Computed values

At the HSE06 level, Sr₄Al₆CrO₁₆ (space group I4̄m2) shows an optical permittivity ε_opt of 2.56, a refraction index of 1.60, a birefringence magnitude of 0.006, a normal-incidence reflectance below the band gap of 0.053 and a high-frequency polarizability α∞ of 34.5 Å³ per formula unit.

At the r2SCAN+rVV10 level, luzonite-type In₀.₇₅Ga₀.₂₅As (space group P4̄3m) shows a Ga–As nearest-neighbor distance of 2.48 angstrom and an In–As nearest-neighbor distance of 2.62 angstrom.

According to r2SCAN + SOC, BaAg2SnSe4 (space group I222) (remark: The undoped crystal's own electrons and holes change the coefficient by 10 μV/K or more up to 10¹⁸ per cm³ at 600 K and up to 10¹⁹ at 900 K, and the second set's often at heavier doping and lower temperature too. Those values hang on the gap, and on giving electrons and holes the same relaxation time. r2SCAN usually makes a gap too narrow. HSE06 gives these bands a gap of 0.88 eV) has a 300 K intrinsic carrier concentration of 1.4e+15 per cm³, a 600 K intrinsic carrier concentration of 2.5e+17 per cm³ and a 900 K intrinsic carrier concentration of 2.3e+18 per cm³.

According to r2SCAN, MnCuAu2 (space group P4/mmm) has a wavelength at the reflectance minimum of 430 nm and a reflectivity at the bottom of the spectral dip of 43 %.

At the r2SCAN+rVV10 shifted to the HSE06 gap level, K₂CuNbS₄ (space group Fddd) shows a refractive index for 589 nm light polarised parallel to the a-axis of 2.53, a real part of the refractive index for E ∥ b at 589 nm of 2.31 and a c-axis refractive index at 589 nm of 2.24.

According to HSE06, 3R-MoS₂ (space group R3m) has a computed energy gap of 1.42 eV.

At the HSE06 level, a random substitutional alloy of BAs₀.₅₂₄P₀.₄₇₆O₄ (space group I4̄) shows a computed energy gap of 7.36 eV.

At the r2SCAN+U level, Cr₄OF₁₁ (space group C2) shows a spontaneous magnetization of 0.70 T.

At the r2SCAN+rVV10 level, C₁₂H₁₈N₄O (space group P1̄) shows an energy above the convex hull of 176 meV atom⁻¹, an E_coh of 4.59 eV per atom and a D_calc of 1.35 g/cm3.

According to r2SCAN, Pd₁₄CuGe (space group Amm2) has a Cu-site Vzz of 2.82 ×10²¹ V/m², a η of the EFG at Cu of 0.08, a Cu NQCC (absolute value) of 15.0 MHz, a highest pure quadrupole resonance frequency of copper of 7.50 MHz, a Ge-site Vzz of -3.89 ×10²¹ V/m² and a η of the EFG at Ge of 0.04.

According to r2SCAN with HSE06 band edges, antisite zirconium on the strontium sublattice in ordered SrZr₀.₇₅Ti₀.₂₅O₃ (space group P1̄) (site 2i at 0.5 0.98 0.74) (remark: further charges may be stable) has a (+1/+2) CTL above the VBM of 3.79 eV and a (+1/+2) CTL below the CBM of 0.44 eV.

At the r2SCAN+rVV10 level, NaPbLaTe₃ (space group Imm2) (temperature: 300) shows a largest principal value of the r2SCAN BTE lattice thermal conductivity tensor at room temperature of 2.32 W/(m·K), an isotopically pure average lattice thermal conductivity at room temperature (r2SCAN, BTE) of 1.48 W/(m·K), a four-phonon scattering fraction for heat-carrying modes at room temperature from the Boltzmann transport equation with r2SCAN of 14.5 %, a mean free path above which phonons carry half of the heat at room temperature (Boltzmann transport, r²SCAN) of 18.6 nm, a r2SCAN phonon thermal conductivity in the a direction at room temperature from Boltzmann transport theory of 1.23 W/(m·K) and a phonon thermal conductivity along b at room temperature from r²SCAN Boltzmann transport calculations of 2.32 W/(m·K).

According to r2SCAN+U, Sr₃FeSn₂O₉ (space group P3̄m1) has a magnetic moment of 0.27 μB per atom.

At the r2SCAN level, Na₂Ti(BO₃)₂ (space group C2/m) shows an energy above the convex hull of 8 meV atom⁻¹, an E_coh of 5.98 eV per atom and a D_calc of 3.12 g/cm3.

According to r2SCAN, a (001)-oriented surface of Tb₃CoNi (space group C2/m) has a vacuum work function of 3.21 eV.

At the HSE06 level, BaRaZrSnO₆ (space group F4̄3m) shows a computed energy gap of 5.77 eV.

At the r2SCAN level, the (100) surface of Ta4GeB (space group P4/mcc) shows a vacuum work function of 4.51 eV.

According to r2SCAN, Ca₃BN₃ (space group P4/mmm) (at 600 K) has a phonon frequency below which 50% of the heat is carried of 112 cm⁻¹ and a phonon frequency below which 90% of the heat is carried of 270 cm⁻¹.

At the HSE06 + SOC level, CB electrons in α-Si₃N₄ shows a 600 K Seebeck coefficient when doped to 1e+18 carriers per cubic centimeter of -619 μV/K, a 600 K Seebeck coefficient when doped to 1e+19 carriers per cubic centimeter of -422 μV/K, a 600 K Seebeck coefficient when doped to 1e+20 carriers per cubic centimeter of -232 μV/K and a 600 K Seebeck coefficient when doped to 1e+21 carriers per cubic centimeter of -93 μV/K.

At the r2SCAN+rVV10 level, Ba₄InP₄ (space group P4₂/nmc) shows a Ba-site Vzz of -5.49 ×10²¹ V/m², a η of the EFG at Ba of 0.33, a Ba NQCC (absolute value) of 31.3 MHz, a highest pure quadrupole resonance frequency of barium of 15.9 MHz, an In-site Vzz of 1.09 ×10²¹ V/m² and a η of the EFG at In of 0.00.

According to r2SCAN+U, Ba₂FeTiO₆ (space group P3m1) has an average Bader charge of Ba of 1.60 e, an average Bader charge of Fe of 1.92 e, an average Bader charge of Ti of 2.34 e and an average Bader charge of O of -1.24 e.

According to dielectric-dependent PBE0, amorphous SiSnO4 on GaN (remark: a learned potential made the glass) has a computed gate dielectric bandgap of 5.558 eV.

According to r2SCAN+U, CuO2 (space group Pbca) has a volume per atom of 9.8 Å³ per atom. Experiment gives CuO2 (Fmmm) a volume of 18.93 Å³/atom (diffraction).

According to r2SCAN+rVV10, Na₂NpBr₆ (space group P4₂/mnm) has a hole effective mass along the c axis of 16 m₀.